{"compound": "Ge1 Si1 V6", "space_group": "Pm-3, cubic", "method": "r²SCAN", "logarithmic volume derivative of the magnetic moment": 0.49, "bulk modulus [GPa]": 201}
{"compound": "AlAs(110) grown on HgI2(001)", "method": "r2SCAN+rVV10 with HSE06 band edges", "valence-band edge of AlAs above that of HgI2 [eV]": 0.68, "conduction-band edge of AlAs above that of HgI2 [eV]": 0.89}
{"compound": "Th2Mn12P7", "space_group": "P-6", "method": "r²SCAN", "net magnetization [μB per atom]": 0.00}
{"compound": "Heusler NbCo2Al", "space_group": "Fm-3m, cubic", "system": "v_{Nb}⁰, 32-atom simulation cell", "method": "GGA-PBEsol", "remark": "doubtful", "spin polarization near the Fermi level [%]": 35.21}
{"compound": "Ag1 Au1 Ni4 Pd2 Sn4", "space_group": "Immm, orthorhombic", "method": "r²SCAN", "density of states N(E) averaged over approximately E_F ± 0.4 eV [states/eV per atom]": 0.513, "maximum phonon frequency at Γ (simulation cell) [cm⁻¹]": 242.6, "ΔE_mix vs. Cmmm PdNi2AgSn2 and Cmmm PdNi2AuSn2 [meV per atom]": 0.088}
{"compound": "Ba2 I1 O4 P1", "space_group": "P21/c, monoclinic", "method": "r²SCAN", "mean net atomic charge of Ba from Bader analysis [e]": 1.64, "mean net atomic charge of P from Bader analysis [e]": 3.85, "mean net atomic charge of O from Bader analysis [e]": -1.58, "mean net atomic charge of I from Bader analysis [e]": -0.79}
{"compound": "Y2TeO6", "space_group": "P212121", "method": "r²SCAN", "total (electronic + ionic) dielectric constant": 12.2}
{"compound": "Co1 Cr1 P2 Sr1", "space_group": "I-4m2, tetragonal", "method": "r²SCAN", "remark": "metallic, and in good metals electrons carry most of the heat", "K/G": 1.52, "longitudinal acoustic velocity [km s⁻¹]": 5.10, "S-wave velocity V_S [km s⁻¹]": 3.02, "average sound velocity [km s⁻¹]": 3.35, "Debye temperature (Θ_D) [K]": 383, "κ_ph,min [W m-1 K-1]": 0.91}
{"compound": "Ag2 Ga2 La1", "space_group": "P4/nmm, tetragonal", "method": "r²SCAN", "formation energy from the elements [eV per atom]": -0.42}
{"compound": "Ce2 Cl2 Si1", "space_group": "R-3m, rhombohedral", "method": "r2SCAN+rVV10", "per-atom electron population of the occupied Cl(3p) states": 5.4, "DOS-weighted average of E − E_VBM over occupied Cl 3p states [eV]": -5.04}
{"compound": "LaCuO2(01-12) grown on hexagonal ZnS(10-10) [4H polytype]", "method": "r2SCAN+rVV10 with HSE06 band edges", "valence-band edge of LaCuO2 above that of ZnS [eV]": 0.559, "conduction-band edge of LaCuO2 above that of ZnS [eV]": 0.934}
{"compound": "monoclinic ZrO2", "space_group": "P21/c", "system": "Ca on Zr's site next to Ti on Zr's site", "method": "HSE", "remark": "the host may rearrange around Ca_Zr–Ti_Zr(+1); a lower state of Ca_Zr–Ti_Zr(+1) may be missing; shallow levels aren't counted", "max. stable charge state [e]": 1}
{"compound": "Al1 Ga1 Ni3 W1", "space_group": "P4mm, tetragonal", "method": "MS-PBEl", "density of states N(E) averaged over approximately E_F ± 0.2 eV [states/eV per atom]": 0.614}
{"compound": "GaAlP2", "space_group": "P3m1", "system": "B substituting for Al (site 3 of 4), 1 in 16", "method": "PET-OMat-S (machine-learned potential)", "energy of substitution [eV]": 1.90}
{"compound": "Ti3P-type Nb3Si", "method": "r²SCAN", "V_zz at the Si nucleus [×10²¹ V/m²]": 1.85, "electric field gradient asymmetry η at the silicon nucleus": 0.13}
{"compound": "α-Al2O3", "space_group": "R-3c, rhombohedral", "method": "BEEF-vdW", "elastic stiffness c33 [GPa]": 457, "elastic stiffness c44 [GPa]": 129, "elastic stiffness c66 [GPa]": 152, "experiment": "C33 498 GPa (corundum, single crystal, 293 K, ultrasonic), C44 147.39 GPa (trigonal, single crystal, 300 K), C66 167 GPa (trigonal, single crystal)"}
{"compound": "CsBaPuBr6", "space_group": "P-31c", "method": "r2SCAN+U", "ΔE_hull [meV per atom]": 50, "mass per unit volume [g/cm³]": 3.91}
{"compound": "HfRh6SiP3", "space_group": "P-6", "system": "(30-31) surface", "method": "r²SCAN", "surface energy σ [J/m²]": 1.71}
{"compound": "Ba3(AsO4)2", "space_group": "R-3m", "system": "(0001) surface, ending in Ba over 3 O, from the bulk band edges", "method": "r²SCAN", "E_vac − E_CBM [eV]": -0.29}
{"compound": "NdHg(110) on a KF(100) substrate, lattice match 2", "method": "r2SCAN+rVV10", "shortest interfacial contact distance [angstrom]": 2.50, "dipole potential step across the interface [eV]": 3.25}
{"compound": "Rb2GeSe3", "space_group": "C2/m", "system": "(110) surface", "method": "r2SCAN+rVV10", "surface energy σ [J/m²]": 0.25}
{"compound": "Zr6Zn23B", "space_group": "Fm-3m", "method": "r²SCAN", "real part ε_1 of the complex permittivity for 633 nm light": 2.9, "ε_2 at 633 nm": 28}
{"compound": "Cd1 Mn3 O4", "space_group": "Pmmm, orthorhombic", "method": "r2SCAN+rVV10", "remark": "not the ground state; doubtful: it includes the strain energy of another functional's geometry", "formation energy from the elements [eV per atom]": -1.76}
{"compound": "amorphous Dy0.9Si0.1O1.55 on GaN", "method": "r²SCAN", "remark": "a learned potential made the glass", "dielectric layer mass density [g/cm³]": 7.608, "high-frequency dielectric constant of the insulator": 3.649}
{"compound": "C1 K1 N1 O1", "space_group": "R3m, rhombohedral", "method": "vdW-DF-cx", "mean atomic volume [Å³/atom]": 19.6}
{"compound": "Cs2 Po1", "space_group": "Fm-3m, cubic", "method": "r2SCAN shifted to the HSE06 gap + SOC", "direct contribution to the absorption coefficient at 589 nm [per μm]": 0.00, "limiting efficiency of a 0.5-micrometre-thick solar cell based on the direct absorption spectrum [%]": 14.5}
{"compound": "CuAgP2O4", "space_group": "P1", "method": "GGA-PBEsol", "mean atomic volume [Å³/atom]": 14.7}
{"compound": "Mn1 O1 Se1", "space_group": "Pnma, orthorhombic", "method": "r2SCAN+rVV10", "dE_g/dP [meV/GPa]": -4.6, "calculated ∂E_g/∂(ln V) [eV]": 0.16, "calculated dE_g^dir/d ln V [eV]": 0.13, "logarithmic volume derivative of the magnetic moment": 0.18, "bulk modulus [GPa]": 35.2}
{"compound": "Fe2 Hf1 Se4", "space_group": "R-3m, rhombohedral", "method": "r2SCAN+rVV10", "largest local moment [μB]": 3.14, "volume magnetization μ_0M [T]": 0.00, "absolute value of the spin polarization at E_F [%]": 0.00, "energy by which FM order is favored over the best competing order [meV per magnetic atom]": -165}
{"compound": "trigonal Se", "space_group": "P3121", "system": "+1.5% uniaxial strain along [1-100], other dimensions held", "method": "MS-B86bl", "calculated electronic band gap [eV]": 1.60, "experiment": "unstrained Se (hexagonal selenium, P3121): band gap 1.8 eV (quoted experimental value)"}
{"compound": "Ba1 O3 Ti1", "space_group": "C2/m, monoclinic", "method": "r²SCAN", "per-atom electron population of the occupied Ba(5p) states": 5.9, "DOS-weighted average of E − E_VBM over occupied Ba 5p states [eV]": -10.51, "per-atom electron population of the occupied Ti(3d) states": 2.1, "DOS-weighted average of E − E_VBM over occupied Ti 3d states [eV]": -2.37, "per-atom electron population of the occupied O(2p) states": 5.1, "DOS-weighted average of E − E_VBM over occupied O 2p states [eV]": -1.59}
{"compound": "Co1 La2 Mn1 O6", "space_group": "C2/m, monoclinic", "method": "r2SCAN+U", "cobalt site moment [μB]": 2.51, "manganese site moment [μB]": 2.76}